* MgHCl (space group No. 62): time-dependent LDA energy loss at the strongest EEL peak by time-dependent density functional theory 17.9 eV
* delta-HAlO2 (space group No. 31), (001)-plane biaxial strain: +1.5%: PBEsol on HSE06 bands + SOC electron mobility (directional average, 300 K) 216.5 cm²/Vs, mean electron mobility in the plane of strain at 300 K 228.4 cm²/Vs, μn (300 K, normal to strain plane) 192.5 cm²/Vs
* Hf2Ge (space group No. 140), (001)-plane biaxial strain: -2.4%: DFT-r2SCAN (remark: doubtful: the k-mesh, or the interpolation on it, may be too coarse) D(E) averaged from about 0.2 eV below to about 0.2 eV above EF 0.398 states/eV per atom
* HfWSi (space group No. 156): DFT (LDA) product of resistivity and electron mean free path in the ab plane 14.74 10⁻¹⁶ Ω m², c-axis resistivity scaling figure of merit (ρ0λ) 32.59 10⁻¹⁶ Ω m²
* MgCu2O3 (space group No. 59), Fe on the Cu site (Fe_Cu), Fe doping level: 12.5%: DFT-PBEsol cell length a 4.082 Å, cell parameter along the b axis 9.353 Å, lattice parameter c 3.151 Å, mean dopant-site bond length (CN = 4) 1.863 Å, volume change per atom 0.954 %
* Ba2TiSnO6 (space group No. 123), uniaxially strained by -2.4% along [001]: SCAN (remark: doubtful) mh* (harmonic average over directions) 1.151 mₑ
* KBeBO3 (space group No. 12): DFT-r2SCAN density 2.46 g/cm3, signed distance to the hull of all other phases (positive above) 35 meV/atom, cohesive energy of the solid 5.83 eV per atom
* V2ClF5 (space group C2/m): r2SCAN+rVV10 theoretical Eg 0.83 eV
* In2GaAlAs4 (space group No. 6), (100)-plane biaxial strain: -1.5%: DFT-PBE theoretical Eg 0.00 eV
* CdSiSe2S (space group C2/m): r2SCAN with independent particles and HSE06's gap ion-clamped dielectric constant within the independent-particle approximation (IPA) 5.44, Abbe's number 14.0, spread of the absorption onset energy E_onset between polarisations 0.27 eV, photovoltaic efficiency limit for an absorber thickness of 500 nm 1.1 %, optical absorption coefficient α at 589 nm 0.00 per μm
* ZrMoN2 (space group No. 187): DFT (LDA) formation energy per atom -1.30 eV per atom
* RaSbI (space group No. 62): vdW-DF3-opt2 formation energy per atom -1.24 eV per atom
* LiAlB4 (space group P6/mmm): DFT-r2SCAN density 2.47 g/cm3, signed distance to the hull of all other phases (positive above) 66 meV/atom, cohesive energy of the solid 5.13 eV per atom, electronic density of states at the Fermi level N(EF) 0.19 per eV per atom
* Tl3WO3F3 (space group No. 8): r2SCAN+rVV10 density 8.39 g/cm3, signed distance to the hull of all other phases (positive above) -28 meV/atom, cohesive energy of the solid 4.76 eV per atom
* double perovskite Ca2TiSiO6: r2SCAN with independent particles and G0W0's gap ion-clamped dielectric constant within the independent-particle approximation (IPA) 4.07, Abbe's number 33.2, spread of the absorption onset energy E_onset between polarisations 0.00 eV, optical absorption coefficient α at 230 nm 9.69 per μm
* Lu2SbS3I3 (space group No. 11): r2SCAN+D4 density 5.21 g/cm3
* zirconium tungstomolybdate (space group No. 156): DFT-HSE06 theoretical Eg 4.77 eV
* CoS4 (space group No. 13): the learned potential PET-OMATPES, at its own relaxed structure and not DFT's MLIP-optimized volume 18.50 Å³ per atom, formation energy E_f from a purely MLIP-based relaxation -0.181 eV per atom, ML-potential energy above competing phases at the potential's own optimised structure 92 meV/atom
* zinc blende ZnS, (001)-plane biaxial strain: -2%: DFT-PBEsol (remark: doubtful) strain component in the direction normal to (001) 2.416 %
* α-MnSe (space group Fm-3m): DFT-HSE06 theoretical minimum direct band gap 3.07 eV [measured: MnSe (F-43m): band gap 3.4 eV (film)]
* NaSbTe2 (space group Fd-3m): DFT-HSE06 theoretical minimum direct band gap 1.53 eV [measured: NaSbTe2 (alloy, Fm-3m): band gap 0.47 eV]
* Sr4SnS5 (space group I4): DFT-HSE06 mean atomic volume 27.1 Å³ per atom
* Ni2CoGa (space group No. 123): DFT-r2SCAN density 9.02 g/cm3, cohesive energy of the solid 4.40 eV per atom, electronic density of states at the Fermi level N(EF) 0.586 per eV per atom
* SrTiCl6 (space group P1): an optimally tuned hybrid (PBE-based) tuned short-range Hartree–Fock exchange fraction 39.4 %, quadratic spread of the Wannier function used to tune the functional 1.41 Å²
* Ca2BiI (space group C2/m): r2SCAN+rVV10 density 5.01 g/cm3, signed distance to the hull of all other phases (positive above) 11 meV/atom, cohesive energy of the solid 3.48 eV per atom
* BaSn4Te5 (space group R-3m): DFT-r2SCAN total magnetic moment per atom 0.00 μ_B/atom
* bismuth tellurium iodide (space group No. 164): r2SCAN+rVV10 density 6.68 g/cm3, signed distance to the hull of all other phases (positive above) -30 meV/atom, cohesive energy of the solid 2.58 eV per atom [measured: BiTeI (P3m1): density 6.91 g/cm³ (experimental density)]
* wurtzite CdS (space group P63mc): DFT-PBEsol elastic stiffness coefficient c33 94.56 GPa, elastic stiffness coefficient c44 14.93 GPa, Poisson's ratio (Voigt–Reuss–Hill average) 0.372, aggregate compressional wave velocity VP 4.174 km/s, aggregate shear-wave velocity VS 1.886 km/s, θD^el 217.0 K [measured: C33 93.9 GPa (hexagonal (6mm), single crystal), C44 14.89 GPa (quoted from Bolef et al.), Poisson's ratio 0.38, longitudinal speed of sound 4.5 km/s (single crystal, 300 K, piezoelectrically active mode), transverse speed of sound 1.84 km/s (wurtzite), Debye temperature 219 K (wurtzite, 0 K)]
* BaH(BH4) (space group No. 216): r2SCAN+rVV10 density 3.14 g/cm3, cohesive energy of the solid 3.38 eV per atom
* LiBaCa9Al (space group I-4m2): DFT-r2SCAN density 1.86 g/cm3, cohesive energy of the solid 2.19 eV per atom, electronic density of states at the Fermi level N(EF) 1.04 per eV per atom
* fluorite TiO2 (space group Fm-3m): DFT-PBEsol mean high-frequency relative permittivity 10.03, orientationally averaged refractive index in the long-wavelength limit 3.166, birefringence (ne − no) 0.000 [measured: TiO2 (anatase, I41/amd): refractive index 2.55 (visible); TiO2 (rutile, P42/mnm): electronic permittivity 7.37 (weighted mean over directions), size of the birefringence 0.287 (mean value)]
* RbO3Br (space group No. 160): DFT-r2SCAN compression modulus 23 GPa